We ran r²SCAN on Co$_{4}$Pt$_{3}$ (107) (I4/mmm, no. 139) (remark: perhaps lowered by a distortion) and found that its surface formation energy is 1.8 J/m^2.

We ran r²SCAN on Y(CN2)F (P21/m) and found that its C11 is 261 GPa, its C12 is 85.6 GPa, its C13 is 74.7 GPa, its C22 is 195 GPa, its C23 is 64.3 GPa and its C33 is 124 GPa.

We ran HSE on Ca$_{3}$Ge$_{2}$As$_{4}$ (P2$_{1}$/c, no. 14) and found that its intrinsic electron or hole concentration at 600 K is 4.5e+14 cm^-3 and its intrinsic electron or hole concentration at 900 K is 4.8e+16 cm^-3.

When interstitial H in Mg5ZnO6 (C2/m) is calculated with r2SCAN with HSE06 band edges, the unpaired-spin count for q = +1 is 0.00, the unpaired-spin count for q = 0 is 1 and the unpaired-spin count for q = -1 is 0.00.

We ran r²SCAN on Sr$_{2}$Fe$_{4}$GeP$_{3}$ (001) (Amm2, no. 38) and found that its surface formation energy is 0.8 J/m^2.

We ran r²SCAN on LaCu$_{2}$O$_{4}$ (I4$_{1}$/a, no. 88) and found that its average on-site force constant of La is 179 N/m, its average on-site force constant of Cu is 297 N/m and its average on-site force constant of O is 178 N/m.

We ran r2SCAN+rVV10 with HSE06 band edges on substitutional Br on the Se site (Br$_{Se}$) in Ge$_{4}$Se$_{9}$ (Pca2$_{1}$, no. 29) (site 4a at 0.15 0.34 0.48, in the growth that favours it most) and found that its energy of defect formation with the Fermi level at the gap centre is 1.58 eV.

When Sc$_{2}$ZrAl$_{5}$ (I4/mmm, no. 139) is calculated with r²SCAN, the magnetic moment on the scandium atom is 0.22 Bohr magnetons.

We ran r²SCAN on Pd$_{4}$Au$_{5}$Bi (C2/m, no. 12) and found that its D(E$_{F}$) is 0.31 per eV per atom.

We ran r2SCAN+rVV10 on PdGa(110) [P2$_{1}$3] on In$_{2}$O$_{3}$(110) [Ia$\bar{3}$] and found that its shortest distance across the interface is 1.82 Å and its interface dipole is 0.56 eV.

We ran r²SCAN on Y6Ag5In (Cmmm) and found that its D(E$_{F}$) is 0.55 per eV per atom.

We ran r²SCAN on KCu(CO3)2 (R-3) and found that its depth of the other spin channel's band edge below the valence band maximum is 0.02 eV and its width of the fully spin-polarized energy window above the CBM is 4.56 eV.

We ran r2SCAN+rVV10 on the Ru(0001)/Ca-terminated CaZrO$_{3}$(010) interface (remark: this method failed a lab check: a work of adhesion's change between two substrates) and found that its reversible work per unit area to separate the interface into two free surfaces is 1.20 J/m^2, its effective work of adhesion min(W$_{sep}$, 2γ_metal) is 1.20 J/m^2 and its Young's contact angle is 129 degrees.

We ran r2SCAN+rVV10 on Pr3Th5As8 (R-3m) (remark: 4f moments left out) and found that its total magnetic moment per atom is 0.0 μB per atom.

When Na$_{4}$AgTeO$_{6}$ (C2/c, no. 15) is calculated with r²SCAN, the J$_{s}$ is 0.079 T.

As measured, BeH2 (Ibam) has a volume of 8.09 Å³/atom (diffraction). When BeH$_{2}$ (P4$_{2}$/mnm, no. 136) is calculated with r²SCAN, the atomic volume is 6 Å^3/atom.